DFT results

compound, space group, case, theory, result, measured
ZnTe, P42/mnm, -, DFT (PBEsol), lattice constant a 7.402 Å; lattice constant c 4.310 Å; density 5.428 g/cm³; mean distance to the nearest neighbour 2.610 Å, "ZnTe (zincblende, F-43m): density 5.64 g/cm³"
chalcopyrite silver indium disulfide, I-42d, -, revPBE, lattice constant a 5.998 Å; lattice constant c 11.594 Å, a = 5.87 Å (chalcopyrite)
orthorhombic Sr4Pd8Bi3Sb, Fmm2, -3% biaxial strain in the (010) plane, DFT (r2SCAN), lattice constant a 9.239 Å; lattice constant b 14.79 Å; lattice constant c 11.08 Å; density 8.559 g/cm³; mean distance to the nearest neighbour 2.804 Å; shortest distance from Sb to its first shell of neighbours 2.696 Å, -
tetragonal Ti6Ga2N, P4/mmm, -, DFT (r2SCAN), lattice constant a 4.080 Å; lattice constant c 8.023 Å; density 5.479 g/cm³; mean distance to the nearest neighbour 2.400 Å; mean distance from Ti to its nearest neighbour 2.312 Å, -
ferroelectric lithium metaniobate, R3c, -, DFT (r2SCAN), lattice constant a 5.137 Å; lattice constant c 13.89 Å; density 4.641 g/cm³; mean distance to the nearest neighbour 1.913 Å, "a = 5.138, c = 13.848 Å (rhombohedral perovskite), density 4.64 g/cm³ (298 K)"
orthorhombic tridymite (SiO2), C2221, -, hybrid DFT (HSE06), lattice constant a 5.041 Å; lattice constant b 8.886 Å; lattice constant c 8.346 Å; density 2.135 g/cm³; mean distance to the nearest neighbour 1.605 Å; shortest distance from O to its first shell of neighbours 1.601 Å, "a = 5.034, b = 8.755, c = 8.212 Å (diffraction, on the paper's own axes), density 2.26 g/cm³ (α-tridymite, natural mineral)"
monoclinic MoAl5, C2/c, "Si substituting for Mo, 1 in 6", DFT (r2SCAN), lattice constant a 8.483 Å; lattice constant b 4.895 Å; lattice constant c 9.263 Å; mean distance from the doped site to its 12 nearest neighbours 2.802 Å; change in volume per atom 0.688 %, -
monoclinic Cd3ZnSe3Te, Pm, "In substituting for Zn, 1 in 4", DFT (r2SCAN), lattice constant a 7.160 Å; lattice constant b 4.369 Å; lattice constant c 7.556 Å; mean distance from the doped site to its 4 nearest neighbours 2.740 Å; change in volume per atom 2.782 %, -
B20 iron monogermanide, P213, -, rev-vdW-DF2, lattice constant a 4.635 Å, a = 4.7 Å (B20)
monoclinic La3Bi6SbAs2, C2/m, +0.5% biaxial strain in the (010) plane, DFT (r2SCAN), lattice constant a 12.65 Å; lattice constant b 6.600 Å; lattice constant c 8.534 Å; density 9.136 g/cm³; mean distance to the nearest neighbour 3.252 Å; shortest distance from As to its first shell of neighbours 3.182 Å, -
H-form phosphoric anhydride, -, -, HSE06+D3, lattice constant a 10.018 Å; lattice constant c 13.400 Å, "a = 10.29, c = 13.35 Å"
cubic VCo, Pm-3m, -, DFT (r2SCAN), lattice constant a 2.889 Å; density 7.568 g/cm³; mean distance to the nearest neighbour 2.502 Å, -
tetragonal CsRbCaCl4, I4mm, +2.4% biaxial strain in the (001) plane, DFT (r2SCAN), lattice constant a 5.481 Å; lattice constant c 16.75 Å; density 2.642 g/cm³; mean distance to the nearest neighbour 2.886 Å; shortest distance from Rb to its first shell of neighbours 3.313 Å; longest distance from Rb to its first shell of neighbours 3.890 Å, -
B2 IrAl, Pm-3m, -, rev-vdW-DF2, lattice constant a 3.004 Å, a = 2.987 Å
SrPtAl3, I4mm, -, DFT (r2SCAN), lattice constant a 4.353 Å; lattice constant c 10.95 Å; density 5.821 g/cm³; mean distance to the nearest neighbour 2.670 Å, -
rhombohedral MgBe2Zn2S5, R3m, -, hybrid DFT (HSE06), lattice constant a 3.699 Å; lattice constant c 45.99 Å; density 3.048 g/cm³; mean distance to the nearest neighbour 2.219 Å; shortest distance between two atoms 2.085 Å, -
TiTaSi, P4/nmm, -, DFT (r2SCAN), lattice constant a 3.737 Å; lattice constant c 7.094 Å; density 8.612 g/cm³; mean distance to the nearest neighbour 2.603 Å; mean distance from Ti to its 5 nearest neighbours 2.684 Å, -
hexagonal Mn5Si3, P63/mcm, -, revPBE+D3, lattice constant a 6.679 Å; lattice constant c 4.558 Å, "a = 6.898, c = 4.802 Å (hexagonal D8_8)"
monoclinic VSCl, C2/m, -1.6% uniaxial strain along [010], r2SCAN+D3(BJ), lattice constant a 11.91 Å; lattice constant b 3.190 Å; lattice constant c 5.727 Å; density 3.639 g/cm³; mean distance to the nearest neighbour 2.330 Å; shortest distance from S to its first shell of neighbours 2.269 Å, -
Pd10ZnHg, C2/m, -, DFT (r2SCAN), lattice constant a 9.209 Å; lattice constant b 8.315 Å; lattice constant c 4.825 Å; density 12.12 g/cm³; mean distance to the nearest neighbour 2.722 Å; β of the conventional cell 99.56 °, -
K2NiF4-type calcium orthosilicate, I4/mmm, "Ti substituting for Ca, 1 in 10", DFT (r2SCAN), lattice constant a 3.549 Å; lattice constant c 11.65 Å; mean distance from the doped site to its 9 nearest neighbours 2.476 Å; change in volume per atom -0.932 %, -
tetragonal NiAgCu5, I4mm, -, DFT (r2SCAN), lattice constant a 2.646 Å; lattice constant c 24.27 Å, -
cation-ordered orthorhombic zinc titanium nitride, -, -, DFT (r2SCAN), lattice constant a 5.653 Å; lattice constant b 6.525 Å; lattice constant c 5.188 Å, -